DFT results

[r²SCAN] tetragonal LaNiSb2 [P4/nmm, No. 129]: bulk modulus = 73 GPa
[r2SCAN+U] monoclinic Cs2NaCrO4 [P21, No. 4]: mean Bader charge (Cs) = 0.85 e, mean Bader charge (Na) = 0.88 e, mean Bader charge (Cr) = 2.05 e, mean Bader charge (O) = -1.16 e
[r2SCAN with HSE06 band edges] Ti5Si3/ZnTe(001) Schottky contact (remark: this method failed a lab check: a barrier's change between two contacts on one III–V crystal; this method failed a lab check: a barrier's change between two nitrides or other such compounds on Si or Ge): electron barrier = 1.32 eV, hole barrier = 0.64 eV
[r²SCAN] NaPdPS4 [I4/mcm], at 300 K: median speed (heat carriers along the best direction) = 3.6 km/s, median lifetime (heat carriers along the best direction) = 2.1 ps
[r2SCAN+rVV10] monoclinic SrBiGaS4 [P21/m, No. 11]: electron density of states mass = 2.5 m_e, effective density of conduction states at 300 K = 9.9e+19 per cm³, distance to the next conduction band = 0.07 eV, hole mass = 1.1 m_e, hole density of states mass = 1.4 m_e, effective density of valence states at 300 K = 4.2e+19 per cm³
[r²SCAN] tetragonal TiPd9Al2 [P4/mmm, No. 123]: electrons per atom (filled shells, Ti 3d) = 2.7, band centre from the Fermi level (filled shells, Ti 3d) = -2.47 eV, electrons per atom (filled shells, Pd 4d) = 9.3, band centre from the Fermi level (filled shells, Pd 4d) = -2.93 eV, electrons per atom (filled shells, Al 3p) = 1.9, band centre from the Fermi level (filled shells, Al 3p) = -3.90 eV
[r2SCAN+rVV10] PtCoO2 delafossite, Lu_Pt, 1 in 7: substitution energy = -4.17 eV
[r²SCAN] ScW4Mo5 [P4/mmm]: colour CIELAB (L*) = 82, colour CIELAB (a*) = 1, colour CIELAB (b*) = 7, colour CIELAB (C*) = 7
[r²SCAN] triclinic AlGe [P-1, No. 2]: absorption of a small sphere in water (400 to 700 nm) = 5.8 μm²/μm³, absorption of a small sphere in water (700 to 1350 nm) = 1.5 μm²/μm³
[r²SCAN] π-Mg3FeAl9Si5: superconducting gap = 0.11 meV, London penetration depth = 78 nm, coherence length = 660 nm, Sommerfeld coefficient with phonon enhancement = 14 mJ/(K² mol of formula units), states of both spins at Fermi level = 0.23 per eV per atom, plasma energy = 3.1 eV
[r²SCAN] AlTa3(PO4)6 [R3]: volume = 13.8 Å³/atom
[r2SCAN+SOC] trigonal ReWTe4 [P-3m1, No. 164]: magnetic moment = 0.16 μB/atom
[PBEsol+DMFT] C10H8Cl2CuI2N2 [P-1]: computed band gap = 1.80 eV
[GGA-PBEsol] V5Mo4 [I4/mmm], (110) surface, 12.9 Å film: work function = 4.76 eV
[r²SCAN] cubic Ni3Sn [Fm-3m, No. 225]: computed band gap = 0.00 eV [expt.: Ni3Sn (P63/mmc): band gap 0 eV (metallic, no gap)]
[HSE] monoclinic Ca2MoO4F [C2/m, No. 12]: sizes of the largest moments within atomic spheres (Mo) = 0.48 μB
[r²SCAN] Mn5FeBi6 [R-3]: formation energy = 0.03 eV/atom
[r2SCAN+rVV10] cubic SiC2N4(110) with a tetragonal SnO2(110) overlayer: work of separation = 0.208 J/m², shortest distance across = 2.10 Å, interface dipole = 2.65 eV
[r²SCAN] tetragonal Ti4TaRh3 [P4/mmm, No. 123]: mean interband ε2 from 800 to 2500 nm = 45
[r²SCAN] tetragonal Th2Pt3CuAl4 [P-4m2, No. 115]: magnetisation = 0.019 T, spin polarisation at Fermi level = -5 %
[r2SCAN+rVV10] Ba3AsBr2 [Immm]: width of hyperbolic range = 0.00 eV, mean interband ε2 from 800 to 2500 nm = 0.76
[r²SCAN] trigonal MgTaTeO6 [P-31c, No. 163]: quadrupole coupling size (Ta) = 1545 MHz, highest NQR line (Ta) = 331 MHz, field gradient Vzz (Te) = 1.17 ×10²¹ V/m², field gradient's asymmetry (Te) = 0.00, field gradient Vzz (O) = 8.67 ×10²¹ V/m², field gradient's asymmetry (O) = 0.49
[r2SCAN+rVV10] monoclinic Cs2La2US6 [C2/m, No. 12]: electron density of states mass = 6.4 m_e, effective density of conduction states at 300 K = 4.1e+20 per cm³, distance to the next conduction band of its spin = 0.17 eV, hole mass = 30 m_e, hole density of states mass = 11 m_e, effective density of valence states at 300 K = 8.9e+20 per cm³
[r²SCAN] rhombohedral Zr2V3Co [R-3m, No. 166]: mean Bader basin volume (Zr) = 15.2 Å³, mean Bader basin volume (V) = 15.0 Å³, mean Bader basin volume (Co) = 19.2 Å³